Computed values

Q: What does DFT-r2SCAN give for InHg2CuS4(0 1 0) surface (Pmn2_1, #31) (terminated by 2 Hg, with 2 S beneath)?
A: The displacement of surface mercury atoms away from the middle of the slab is -0.60 Å.

Q: What does PBE0-1/3 give for ThLiNSe (R-3m, #166)?
A: The elastic constant C33 is 130.5 GPa, the elastic constant C44 is 49.94 GPa, the Voigt-Reuss-Hill Poisson ratio ν_VRH is 0.257, the polycrystalline longitudinal sound velocity is 4.527 km s⁻¹, the vt (polycrystal) is 2.589 km s⁻¹ and the Debye temperature (elastic) is 321.7 K.

Task: estimate the r²SCAN+rVV10 shifted to the HSE06 gap result for C11H14N4 (P-1, #2).
Answer: E_onset (direct absorption, α = 1/μm) 4.40 eV, calculated absorption edge offset above Eg 0.02 eV, E_onset (direct absorption, α = 10/μm) 4.46 eV, direct absorption coefficient at 589 nm 0.00 per μm and theoretical maximum power conversion efficiency of a 0.5 μm thick solar cell from direct absorption 0.0 %

Q: What does DFT-r2SCAN give for Pt2Nb5Ti (P-4m2, #115)?
A: The N(EF) is 0.81 per eV per atom.

Q: What does DFT-r2SCAN give for ZnPtNiZr (F-43m, #216)?
A: The unscreened plasma energy of the conduction electrons is 3.19 eV, the lowest plasmon energy is 14.29 eV, the opaque-surface solar absorptance α_sol is 42 %, the VLT (10 nm film) is 35 % and the interband ε2 averaged over 800–2500 nm is 56.

Task: estimate the DFT-r2SCAN result for NdNaS2 (R-3m, #166).
Answer: effective hole mass parallel to the ab plane 2.1 m₀ and c-axis hole mass mh,c 0.89 m₀

Task: estimate the DFT-r2SCAN result for HfCuKSe2S (Cmcm, #63).
Answer: EFG Vzz (Se) 5.61 ×10²¹ V/m², Se quadrupolar asymmetry parameter ηQ 0.54, EFG Vzz (S) -2.11 ×10²¹ V/m², S quadrupolar asymmetry parameter ηQ 0.81, absolute value of the nuclear quadrupole coupling constant of sulfur 3.55 MHz and highest S NQR frequency 1.96 MHz

Task: estimate the DFT-r2SCAN result for Mn2Si (I4/mmm, #139).
Answer: magnetic moment per atom 0.00 Bohr magnetons per atom

Q: What does DFT-r2SCAN give for Ag5SrF8 (I-4m2, #119)?
A: The 4d orbital population per Ag atom (occupied states) is 9.8, the centre of gravity of the occupied Ag 4d states with respect to the top of the valence band is -1.64 eV, the 2p orbital population per F atom (occupied states) is 5.7 and the centre of gravity of the occupied F 2p states with respect to the top of the valence band is -3.65 eV.

Task: estimate the DFT-r2SCAN result for Ca2MnGaO5 (Ima2).
Answer: spontaneous magnetization 0.42 T and spin polarization at the Fermi level 100 %

Q: What does DFT-r2SCAN give for LuAlB2O6 (R-3, #148)?
A: The D_calc is 5.60 g/cm³, the energy relative to competing phases is 10 meV per atom and the cohesive energy Ec is 6.88 eV atom⁻¹.

Q: What does DFT-r2SCAN give for the (101) surface of MgPt5As (P4/mmm) (ending in Pt over Pt and MgAs)?
A: The E_vac − EF is 4.90 eV.

Q: What does DFT-PBEsol give for SrZrF6 (Fm-3m)?
A: The VRH shear modulus G is 18.98 GPa, the E_VRH is 50.65 GPa, the elastic constant C11 is 134.7 GPa, the elastic constant C12 is 9.16 GPa and the elastic constant C44 is 5.93 GPa.

Q: What does DFT-r2SCAN give for Zr3N4 (zirconium(IV) nitride) (Pnma, #62)?
A: The 4d orbital population per Zr atom (occupied states) is 2.0, the centre of gravity of the occupied Zr 4d states with respect to the top of the valence band is -3.32 eV, the 2p orbital population per N atom (occupied states) is 4.2 and the centre of gravity of the occupied N 2p states with respect to the top of the valence band is -2.69 eV.

Q: What does DFT-r2SCAN give for AlSr2O3F (P4/nmm, #129)?
A: The electronic contribution to the dielectric constant is 3.09, the ionic part of the relative permittivity is 8.51, the refractive index n is 1.76, the birefringence is 0.013, the sub-bandgap reflectance is 0.075 and the clamped-ion polarisability is 8.98 Å³ per formula unit.

Task: estimate the DFT-r2SCAN result for Ta5As4 on c-BN(001).
Answer: interfacial energy 4.16 J/m^2

Task: estimate the DFT-PBEsol result for Y3SiSe2 (I4/mmm, #139).
Answer: K0 80 GPa

Task: estimate the DFT-r2SCAN result for Zn2Pd9Hf (P4/mmm, #123).
Answer: ε2 at 0.5 eV excluding the intraband (Drude) term 77, ε2 at 0.75 eV excluding the intraband (Drude) term 47, ε2 at 1 eV excluding the intraband (Drude) term 26, ε2 at 1.25 eV excluding the intraband (Drude) term 19, ε2 at 1.5 eV excluding the intraband (Drude) term 17 and ε2 at 2 eV excluding the intraband (Drude) term 26

Q: What does DFT-r2SCAN give for Ag2Rh2Mg3 (Cmmm, #65)?
A: The EFG Vzz (Rh) is 2.10 ×10²¹ V/m², the Rh quadrupolar asymmetry parameter ηQ is 0.33, the EFG Vzz (Ag) is -6.17 ×10²¹ V/m² and the Ag quadrupolar asymmetry parameter ηQ is 0.76.

Q: What does r²SCAN + SOC give for holes in Mg2Si2AsP3 (C2)?
A: The thermoelectric power at 900 K and a carrier density of 1e+18 cm⁻³ is 742 μV K⁻¹, the thermoelectric power at 900 K and a carrier density of 1e+19 cm⁻³ is 544 μV K⁻¹, the thermoelectric power at 900 K and a carrier density of 1e+20 cm⁻³ is 352 μV K⁻¹ and the thermoelectric power at 900 K and a carrier density of 1e+21 cm⁻³ is 175 μV K⁻¹.

Q: What does DFT-r2SCAN give for the (11-20) surface of Ir3Si2 (P-3m1) (4.0 Å film)?
A: The specific surface energy is 2.50 J/m^2.

Q: What does DFT-r2SCAN give for Ni8YLa3 (R3m, #160)?
A: The unscreened plasma energy of the conduction electrons is 3.04 eV, the lowest principal unscreened plasma frequency is 2.95 eV, the lowest plasmon energy is 12.87 eV, the opaque-surface solar absorptance α_sol is 39 %, the VLT (10 nm film) is 17 % and the hyperbolic spectral bandwidth Δ(ħω) is 0.00 eV.

Q: What does r²SCAN+rVV10 give for CdCa2Te3 (Cc, #9)?
A: The calculated minimum direct band gap is 2.70 eV.

Q: What does MACE-MPA-0 (machine-learned potential) give for Al2NiFe (P4/mmm, #123)?
A: The E_form is -0.52 eV atom⁻¹.
In the lab, AlFe0.5Ni0.5 (alloy, Pm-3m) shows a formation enthalpy of -89 kJ/mol (high-temperature direct synthesis calorimetry).